Computed values

According to r2SCAN, W3Al2Si4 (C2) has an interband ε2 at 0.5 eV of 26, an interband ε2 at 0.75 eV of 15, an interband ε2 at 1 eV of 8.2, an interband ε2 at 1.25 eV of 5.0, an interband ε2 at 1.5 eV of 6.0 and an interband ε2 at 2 eV of 14. According to r2SCAN, Pd3Cu2Sb (Cmmm) has a volume of 14.8 Å3/atom. At the r2SCAN level, MgAl3SiP5 (P2_1) shows a volume of 20.7 Å3/atom. At the r2SCAN level, NbVPd (P-1) shows a Drude plasma frequency of 4.41 eV, a root-mean-square Fermi velocity of 3.63 ×10⁵ m/s, an electrical resistivity times electron MFP of 9.94 ×10⁻¹⁶ Ω m², a plasma frequency along the direction where it is lowest of 3.77 eV, a largest principal value of ωp of 5.28 eV and a resistivity scaling figure of merit ρλ for the best axis of 6.70 ×10⁻¹⁶ Ω m². According to r2SCAN, CaRh3Sn2 (P6mm) (remark: metallic, and in good metals electrons carry most of the heat) has a bulk-to-shear modulus ratio of 1.91, a longitudinal acoustic velocity of 4.97 km s⁻¹, a transverse elastic wave velocity vt of 2.76 km s⁻¹, an average elastic wave velocity vm of 3.07 km s⁻¹, a θD of 337 K and a theoretical minimum κL of 0.79 W/m·K. According to r2SCAN, the CoPd3Ge2 (10-10) surface (P-62m) has a γ_surf of 1.44 J/m2. At the PBEsol+D3(BJ) level, antimony trifluoride (Ama2) shows a computed direct band gap of 4.651 eV. At the r2SCAN level, NaInSi2O6 clinopyroxene (absolute temperature 600 K) shows a phononic part of the thermal conductivity for heat flow along the crystallographic a axis of 2.0 W/m·K, a b-direction phonon thermal conductivity kph of 1.8 W/m·K and a κL,c of 3.8 W/m·K. At the r2SCAN level, IrPS (Pca2_1) shows an EFG Vzz (P) of 10.6 ×10²¹ V/m², a P quadrupolar asymmetry parameter ηQ of 0.02, an EFG Vzz (S) of 6.75 ×10²¹ V/m², a S quadrupolar asymmetry parameter ηQ of 0.06, a magnitude of e²qQ/h at the S site of 11.3 MHz and a highest NQR transition frequency for S of 5.66 MHz. According to r2SCAN, ZrAuZn4 (I-4m2) has a largest local moment of 0.47 μ_B, a magnetization of 0.11 T, an absolute DOS spin polarization at EF of 13 % and a lowest energy among non-FM spin configurations, referenced to FM of 19 meV per magnetic atom. At the r2SCAN+U level, GeV2O6 (P-1) shows a hole eff. mass (34° from bc-plane normal) of 1.6 m₀, a hole effective mass mh* at 21° from [010] of 3.4 m₀ and a mh* (42° from c) of 18 m₀. According to PBEsol, ZrNbSi2P2 (P4mm) has a volume of 15.7 Å3/atom. At the r2SCAN+rVV10 level, La2IrTe (R-3m) shows a D(EF) with spin-orbit interaction of 0.68 per eV per atom. At the MS0 level, niobium phosphide (Pnma) (remark: doubtful: it includes the strain energy of another functional's geometry) shows a ΔEf of -0.68 eV atom⁻¹. According to r2SCAN with HSE06 band edges, v_Bi in DyBi2O4I (P4/mmm) (under the most favorable growth conditions for the defect) (remark: further charges may be stable) has an E_form at the VBM (q = +3) of 4.36 eV, an E_form at the VBM (q = +1) of 4.02 eV, an E_form at the VBM (q = 0) of 4.54 eV, an E_form at the VBM (q = -1) of 5.45 eV, an E_form at the VBM (q = -2) of 5.53 eV and an E_form at the VBM (q = -3) of 6.05 eV. According to r2SCAN+rVV10, C8H7BaNO5 (P-1) has a single-crystal elastic constant C45 of -2.5 GPa, a single-crystal elastic constant C46 of 8.8 GPa and a single-crystal elastic constant C56 of -2.3 GPa. According to PET-OMAD-S (machine-learned potential), TiRh2 (Cmmm) (ε_biax = +0.5% in the (001) plane) has a lowest zone-center optical phonon frequency (negative if imaginary) of 107.2 cm^-1. According to r2SCAN, LaNi3Ir2 (Cmmm) has an average QTAIM atomic volume of La of 18.8 Å³, an average QTAIM atomic volume of Ni of 11.8 Å³ and an average QTAIM atomic volume of Ir of 19.1 Å³. At the r2SCAN+rVV10 level, ScVO4(101) covered by RbF(100) shows a work of separation (WoS) of 0.820 J/m2, a minimum distance across the interface d_min of 2.05 Å and an interface dipole of -1.88 eV. At the PBE0 level, aluminum tantalate (Cmmm) shows a computed energy gap of 4.33 eV. At the r2SCAN with spin–orbit coupling level, TiP-type HfAs (remark: The undoped crystal's own electrons and holes change the coefficient by 10 μV/K or more up to 10²¹ per cm³ at 300 K, up to 10²¹ at 600 K and up to 10²¹ at 900 K, and the second set's often at heavier doping and lower temperature too. Those values, of which some even have their sign reversed, hang on the overlap, and on giving electrons and holes the same relaxation time. r2SCAN can close a real gap. HSE06 gives these bands no gap) shows an intrinsic thermopower at 300 K of -18 μV K⁻¹, an intrinsic thermopower at 600 K of -25 μV K⁻¹ and an intrinsic thermopower at 900 K of -26 μV K⁻¹. At the r2SCAN+rVV10 level, SrGa4O7(100) covered by La10Si8O3(10-10) shows a minimum distance across the interface d_min of 1.85 Å and an interface dipole of -2.30 eV. According to r2SCAN, Ba3RuO7 (P4/mbm) has an EFG Vzz (Ru) of -2.37 ×10²¹ V/m², a Ru quadrupolar asymmetry parameter ηQ of 0.82, a magnitude of e²qQ/h at the Ru site of 26.4 MHz and a highest NQR transition frequency for Ru of 7.18 MHz. Measurements on LaRh3B2 (P6/mmm) find a volume of 13.63 Å³/atom (diffraction). According to RPBE, LaRh3B2 (P6/mmm) (compare: mixture) has a V_RPBE of 14.05 Å3/atom and a RPBE formation energy of -0.656 eV atom⁻¹. According to r2SCAN, a dilute Zn solute in Nb5Te4 (I4/m) (remark: it replaces Te; with a chemical potential of -1.03 eV for the replaced atom) has a solution energy relative to the elemental solute of 0.42 eV. At the r2SCAN+rVV10 level, Ba2RuCuN (P4/mmm) shows a luminous transmittance of a 10 nm thick film of 38 %, a bandwidth of hyperbolic dispersion of 0.27 eV and an absorptive part ε2 of the interband dielectric function averaged from 800 to 2500 nm of 15. At the HSE06 level, F_i in a-SrTiO3 (remark: this method failed its lab check; a learned potential made the glass) shows a σ[ε(0/-1)] over sites, level referenced to the VBM of 0.23 eV. According to r2SCAN with spin–orbit coupling, Cs6UO6 (R-3) has a SOC-induced valence-band spin splitting of 0.00 meV, a linear-in-k valence-band spin-splitting parameter of 0.00 eV Å, a conduction-band spin splitting of 0.00 meV and a spin-splitting coefficient αCB of 0.00 eV Å. At the r2SCAN level, TaNb9 (P4/mmm) shows a Drude plasma frequency of 7.98 eV, a root-mean-square Fermi velocity of 5.64 ×10⁵ m/s, an electrical resistivity times electron MFP of 4.66 ×10⁻¹⁶ Ω m², a plasma frequency along the direction where it is lowest of 7.45 eV, a largest principal value of ωp of 8.23 eV and a resistivity scaling figure of merit ρλ for the best axis of 4.28 ×10⁻¹⁶ Ω m². According to r2SCAN, Mg6RuO8 (Fm-3m) has a magnetization M of 0.00 Bohr magnetons per atom. At the r2SCAN level, HfTa3Fe5Sb4 (R3m) shows a bulk modulus K of 168 GPa. At the r2SCAN level, Cu2Ta4O11 (C2/c) shows a magnetization M of 0.00 Bohr magnetons per atom.